Compound  Space group  Case  Method  Remark  Result  measured
Mn5Ta2O12  R-3  -  r²SCAN  -  maximum local magnetic moment 4.11 Bohr magnetons; volume magnetization μ_0M 0.00 T  -
orthorhombic Sr2PdO3  Immm  -  PBEsol  without LO-TO splitting  highest-frequency Γ mode without LO–TO splitting 648 cm-1  -
tetragonal NiAl5  P4/mmm  -  PBEsol  -  calculated bandgap energy 0.00 eV  -
tetragonal Ti5GaSb2  I4/mcm  -  PBEsol+DMFT at 600 K with a fixed double counting  -  magnetic-ion contribution to the states at the poorer edge of the DMFT gap (0 if there is no gap or a wide band sets it) 0.0 %  -
tetragonal CaCo2B2  I4/mmm  -  PBE  -  volume per atom 12.6 A^3/atom  -
triclinic PBr2Cl  P-1  -  r2SCAN+D4  -  magnetic moment per atom 0.00 μB/atom  -
tetragonal Pa3Al  I4/mmm  -  r2SCAN+rVV10  -  volume per atom 22.4 A^3/atom  -
tetragonal RbMnCoAs2  P4/mmm  -  r²SCAN  -  maximum local magnetic moment 3.64 Bohr magnetons; volume magnetization μ_0M 0.00 T; absolute value of the spin polarization at E_F 0.0 %; magnetic energy difference ΔE = E_other − E_FM (lowest-energy other order) -317.6 meV per magnetic atom  -
hcp Re  -  -1.5% (10-10) biaxial strain  PBE  -  calculated bandgap energy 0.00 eV  unstrained Re (P63/mmc): band gap 0 eV (a metal, no gap)
tetragonal RbCaAs  P4/nmm  -  r2SCAN+rVV10  -  theoretical density 3.23 g/cc; energy above the convex hull of competing phases -90 meV/atom; E_coh per atom 3.08 eV per atom  -
Sn3I8Cl12  C2  -  r2SCAN+rVV10 with independent particles and HSE06's gap, where absorption reaches 1 per μm  by direct transitions alone, 0.57 eV above the indirect gap  threshold energy hν for an absorption coefficient of 1 per micron 2.29 eV  -
rock salt YS  Fm-3m  -  PET-OMAD-S (machine-learned potential)  -  shear modulus (VRH average) 40.73 GPa; Young's modulus (Voigt–Reuss–Hill average) 107.1 GPa; c11 244.8 GPa; c12 21.95 GPa; c44 17.50 GPa; maximum zone-centre phonon frequency ω_max of the modelled cell 301.4 cm-1  shear modulus 48.9 GPa (from the elastic constants, on a single crystal), Young's modulus 125.5 GPa (single crystal, isotropic average of ultrasonic single-crystal elastic constants), C11 250 GPa, C12 20 GPa, C44 30 GPa
Pb2CoTaO6  Fm-3m  -  r²SCAN  -  bulk modulus B 195 GPa  -
triclinic C20Sb3O2F5  P1  -  r2SCAN+rVV10  -  enthalpy of formation -0.69 eV per atom  -
RaAgAu  I41md  -  r²SCAN  -  theoretical density 9.47 g/cc; energy above the convex hull of competing phases 12 meV/atom; E_coh per atom 3.09 eV per atom; Fermi-level density of states 0.40 per eV per atom  -
rhombohedral CdHgSSe  R3m  -  r²SCAN  -  calculated occupied-unoccupied gap 0.176 eV  -
Li2MgTiO4  I-4m2  -  r²SCAN  -  calculated smallest valence-to-conduction band separation at the same k-point 2.34 eV  -
tetragonal Y(BF4)F2  I-4  -  r²SCAN  -  magnetic moment per atom 0.00 μB/atom  -
LuNbO4  P21  -  WC  -  calculated bandgap energy 2.76 eV  -
cubic InB3N4  P-43m  biaxially strained by +1.5% in the (001) plane, cell otherwise fixed  GFN1-xTB (tight binding)  -  reciprocal of the direction-averaged inverse hole effective mass 1.062 m₀; strain energy per atom 6.263 meV/atom; average in-plane normal stress (+ tensile, − compressive) 7.909 GPa  -
wurtzite AlN  P63mc  -1.2% biaxial strain in the (0001) plane  HSE06  -  calculated direct band gap 5.747 eV  unstrained AlN (2H, P63mc): band gap 6.2 eV (direct)
Ra2SrI6  P-62m  -  r2SCAN+rVV10  -  volume per atom 41.4 A^3/atom  -
luzonite Cu3AsS4  -  -  r²SCAN  -  theoretical density 4.51 g/cc; energy above the convex hull of competing phases 22 meV/atom; E_coh per atom 3.58 eV per atom  density 4.4 g/cm³ (luzonite)
orthorhombic GeSi2(100) slab  Imm2  H-passivated thin film, t = 7.8 Å  PBEsol  -  conduction band minimum below the vacuum level 3.52 eV  -
LuCu3  Cmcm  no spin  PBE  -  bulk modulus B 100 GPa  -
CuInTe2  I-42d  -  HSE06  -  magnetic moment per atom 0.00 μB/atom  -
fluorite-type SrCl2  Fm-3m  +3% biaxial strain in the (001) plane  PBE+D3(BJ)  -  lowest zone-centre optic mode frequency (negative when imaginary) 121.7 cm-1  -
CdZn3O4  Amm2  -0.5% biaxial strain in the (001) plane  PET-OMAD-S (machine-learned potential)  -  strain energy per atom 0.157 meV/atom; average in-plane normal stress (+ tensile, − compressive) -0.403 GPa  -
tetragonal KTiBi  P4/nmm  -  PBE  -  maximum local magnetic moment 1.25 Bohr magnetons; volume magnetization μ_0M 0.00 T; absolute value of the spin polarization at E_F 0.0 %; magnetic energy difference ΔE = E_other − E_FM (lowest-energy other order) 0.0 meV per magnetic atom  -
orthorhombic CsAuGa  Cmce  -  r²SCAN  -  magnetic moment per atom 0.00 μB/atom  -
InGaSeTe  -  nanosheet, bilayer, 0° twist, Se at the hollow site  PET-OMAD-S+D3(BJ) (machine-learned potential)  -  interlayer binding energy of the bilayer 0.497 J/m²  -
KNi2As2  I4/mmm  (001) surface, no spin  r²SCAN  -  work function Φ 1.05 eV  -